Calculated properties

With PBEsol+DMFT, we obtain for TiSnPt3Se10 in P3m1 a Sommerfeld coefficient of 4.92 mJ/(mol K²).

Calculations on Hf2Zn3In3 in Pmmm, no. 47 with r²SCAN yield a formation energy relative to the convex hull of 11 meV/atom, an atomization energy per atom of 3.27 eV atom⁻¹, a N(E_F) of 0.26 per eV per atom, a γ_bare of 4.96 mJ/(mol K²), a density ρ of 9.96 g/cm³ and a formation energy E_f calculated with spin–orbit coupling (SOC) of -0.233 eV atom⁻¹.

With r²SCAN, we obtain for Pd6Au2Si in Amm2, no. 38 a formation energy relative to the convex hull of 42 meV/atom, an atomization energy per atom of 4.29 eV atom⁻¹, a N(E_F) of 0.37 per eV per atom, a γ_bare of 7.83 mJ/(mol K²), a density ρ of 12.67 g/cm³ and a formation energy E_f calculated with spin–orbit coupling (SOC) of -0.284 eV atom⁻¹.

With r²SCAN, we obtain for Mg5MnAg6 in Immm a formation energy relative to the convex hull of 22 meV/atom, an atomization energy per atom of 2.58 eV atom⁻¹, a N(E_F) of 0.30 per eV per atom, a γ_bare of 8.5 mJ/(mol K²) and a density ρ of 6.41 g/cm³.

With r²SCAN, we obtain for Y6PtCu5 in Cmmm, no. 65 a formation energy relative to the convex hull of 30 meV/atom, an atomization energy per atom of 4.57 eV atom⁻¹, a N(E_F) of 0.56 per eV per atom, a γ_bare of 16.0 mJ/(mol K²), a density ρ of 6.95 g/cm³ and a formation energy E_f calculated with spin–orbit coupling (SOC) of -0.408 eV atom⁻¹.

Calculations on La8Co4Au in C2/m, no. 12 with r²SCAN yield a formation energy relative to the convex hull of 108 meV/atom, an atomization energy per atom of 4.22 eV atom⁻¹, a N(E_F) of 0.75 per eV per atom, a γ_bare of 22.9 mJ/(mol K²), a density ρ of 6.74 g/cm³ and a formation energy E_f calculated with spin–orbit coupling (SOC) of -0.090 eV atom⁻¹.

Calculations on Ti3Zn3N in Fd-3m, no. 227 with r²SCAN yield a formation energy relative to the convex hull of 0.0 meV/atom, an atomization energy per atom of 4.13 eV atom⁻¹, a N(E_F) of 0.60 per eV per atom, a γ_bare of 9.94 mJ/(mol K²) and a density ρ of 6.34 g/cm³.

With PBEsol+DMFT, we obtain for Ti4CoPd in P4/mmm, no. 123 a Sommerfeld coefficient of 17.910 mJ/(mol K²).

With PET-MAD, by thermodynamic integration, we obtain for Sr3CaBi12 in Im-3m, no. 229 a melting temperature from a universal interatomic potential of 640 K, a heat of fusion by a universal potential of 126 kJ/mol and a volume change on fusion calculated with a universal interatomic potential of 8.8 %.

With r²SCAN, we obtain for TiCoNiAl in F-43m, no. 216 a formation energy relative to the convex hull of 0.0 meV/atom, an atomization energy per atom of 5.04 eV atom⁻¹, a N(E_F) of 0.21 per eV per atom, a γ_bare of 2.00 mJ/(mol K²) and a density ρ of 6.37 g/cm³.

Calculations on monoclinic GeP in C2/m with r2SCAN+rVV10 yield a constant-volume heat capacity at 50 K of 9.6 J/(mol K), a constant-volume heat capacity at 100 K of 22.4 J/(mol K), a constant-volume heat capacity at 200 K of 38.0 J/(mol K), a constant-volume heat capacity at 298 K of 43.8 J/(mol K), a constant-volume heat capacity at 600 K of 48.2 J/(mol K) and a constant-volume heat capacity at 1000 K of 49.2 J/(mol K). As measured, it has a heat capacity of 44.36 J/(mol K) (298.15 K, low-temperature calorimetry).

With GGA-PBEsol, we obtain for La6In2NO in Fm-3m, no. 225 a lowest optical-branch frequency at the BZ center (negative for an imaginary mode) of 50.15 cm-1, a heat capacity C_p at room temperature of 242.8 J/(mol K) and a standard entropy at 298.15 K of 403.8 J/(mol K).